Compound  Symmetry  System  Functional  Result  experiment
hexagonal potassium antimonide  -  -  r2SCAN+rVV10  conduction-band effective mass 0.18 mₑ  -
CsNi$_{2}$Si$_{2}$  I4/mmm  -  GGA-PBE  magnetization M 0.0 Bohr magnetons per atom  -
BaNi$_{2}$P$_{2}$  I4/mmm  (001) surface, ISPIN = 1  GGA-PBE  γ$_{surf}$ 0.7 J m⁻²  -
LuIr$_{7}$  Fm-3m  -  GGA-PBE  magnetization M 0.0 Bohr magnetons per atom  -
Na5Sn  F-43m  -  r²SCAN  ΔE$_{f}$ 0.0 eV per atom  -
Cs2RbNa(O2)2  C2  -  HSE  calculated minimum direct band gap 3.46 eV  -
NaY$_{2}$NbO$_{6}$  P2$_{1}$/c  -  r²SCAN  calculated band gap 4.2 eV  -
InAlF$_{4}$  I4/mcm  -  r²SCAN  volume 14 Å³/atom  -
BaSrNb$_{2}$O$_{6}$  P4/mmm  -  r²SCAN  minimum ħω_p over polarizations 4.73 eV; α$_{sol}$ (flat surface) 36 %; plasmonic quality factor −ε$_{1}$/ε$_{2}$ at 633 nm 4.20; optical reflectivity at a wavelength of 633 nm 79 %; visible light transmission (VLT) at 10 nm film thickness 97 %; absolute reflectance anisotropy between polarizations at 633 nm 1 points  -
LiCuAl$_{2}$  P-3m1  -  a learned potential, on a structure that the potential relaxed and DFT didn't  mean atomic volume of the structure optimised with a machine-learned potential and not with DFT 14.47 Å³/atom; E$_{f}$ (MLIP energy and geometry, not DFT-relaxed) -0.206 eV per atom; MLIP energy above competing phases (MLIP-relaxed structure, no DFT relaxation) 3 meV/atom  -
TiCuAl$_{2}$  P-6m2  -  EAM (force field)  B$_{0}$ 85 GPa  -
kalsilite KAlSiO$_{4}$  P31c  In-on-Si substitution, 1-in-6 replacement  GGA-PBEsol  net magnetic moment of the simulation cell (spin only) 1 μB; maximum spin magnetic moment on a single atom 0.127 μB  -
strontium iodide  Pnma  -  r2SCAN+rVV10  volume 42 Å³/atom  volume = 42.38 Å³/atom (diffraction)
ScNiAl4  Cmcm  -  r²SCAN  ΔE$_{f}$ -0.5 eV per atom  -
LaLuS$_{3}$  Cmcm  temperature: 300  Boltzmann equation in PET-MAD, on a structure that the potential relaxed and DFT didn't  proportion of lattice thermal conductivity due to interband phonon tunnelling at 300 K (Boltzmann transport, machine-learned interatomic potential) 4 %; 4ph share of the total scattering rate of heat-carrying phonons at 300 K (phonon BTE with an ML potential) 6 %; Λ$_{50}$ at 300 K (phonon BTE, MLIP) 26.7 nm  -
GaP:Zn ([Zn] = 1×10¹³ cm⁻³, ε = +0.45%)  -  -  VASP (r2SCAN)  E$_{b}$ 54.5 meV; root mean square (RMS) radius 2.13 nm  -